Simulation summary

1. Fe2 Ni1 Pt1 [No. 47], (110)-oriented surface, t_film = 6.3 Å: PBEsol calculated energy gap 0.00 eV
2. Lu1 Ni4 O8 Sc1 [No. 12]: r²SCAN calculated energy gap 0.00 eV
3. cubic TbH3: PBE (remark: 4f levels left out) calculated energy gap 0.00 eV
4. Bi1 Cs1 Pb1 S3 [No. 156]: r²SCAN calculated energy gap 1.24 eV
5. Na1 O6 W2 [No. 123]: HSE06 calculated energy gap 0.00 eV
6. F12 Hg3 Sb2 [No. 5]: HSE06 calculated energy gap 3.01 eV
7. As1 La1 Ni1 O1 [No. 129]: r²SCAN calculated energy gap 0.00 eV [measured: band gap = 0 eV (a metal, no gap)]
8. Lu1 O2 Tl1 [No. 166]: r2SCANh calculated energy gap 1.92 eV
9. Al1 Co1 Hf1 Rh1 [No. 99]: WC calculated energy gap 0.00 eV
10. wurtzite ZnO [No. 186], (0001)-plane biaxial strain: +0.8%: PBEsol calculated energy gap 0.69 eV [measured: unstrained ZnO (P63mc): band gap = 3.2 eV (300 K)]
11. Na3 O3 S1 V1 [No. 161]: r²SCAN calculated energy gap 3.39 eV
12. cubic BN, under uniaxial strain of -1.2% in the [110] direction: HSE03 calculated energy gap 5.44 eV [measured: unstrained BN (cubic, F-43m): band gap = 6.1 eV]